Simulation summary

r2SCAN+rVV10 run on gold(001)–ditungsten carbide (101) interface finished: work of separation = 3.25 J/m^2, work of adhesion (capped at twice the metal surface energy) = 2.79 J/m^2, contact angle θ = 0 °, interface spacing = 1.89 Å
HSE06 hybrid DFT run on LaCuO2 (space group #194), (0001)-plane biaxial strain: +1%, cell clamped out of plane finished: calculated energy gap = 3.86 eV
r2SCAN+rVV10 run on Pm-3m BaZrO3(110) on R-3m KErS2(10-14) finished: work of separation = 0.834 J/m^2, shortest interatomic distance across the interface = 2.14 Å, interfacial dipole = -0.252 eV
r2SCAN meta-GGA run on Sr3HoRhO6 (space group R-3c) finished: peak center of the strongest Raman line = 521 cm-1, area fraction of the most intense Raman line in per cent = 22, scattering efficiency of the strongest Raman line = 87 ×10⁻⁹ per cm per sr, Raman efficiency summed over all modes = 390 ×10⁻⁹ per cm per sr, average electronic dielectric constant = 4.43
HSE06 hybrid DFT run on C6H10Br2Cl2CuN8 (space group #14) finished: size of the largest magnetic moment inside any copper atomic sphere = 0.65 μ_B
rVV10 run on zirconium disulfide (ZrS2) (space group #166), sheet, 2L finished: surface ionization energy = 6.58 eV [lab value: ZrS2 (P-3m1): surface ionisation energy 6.9 eV (single crystal, (001) face, photoemission threshold)]
r2SCAN meta-GGA run on Ca9In4N (space group #87) finished: imaginary part of the interband dielectric function at 3 eV = 6.4, imaginary part of the interband dielectric function at 5 eV = 3.9
r2SCAN meta-GGA run on Li2TaNbO6 (space group R3), (11-20) surface, ending in O over O and O, from the bulk band edges finished: surface electron affinity (EA) = 4.31 eV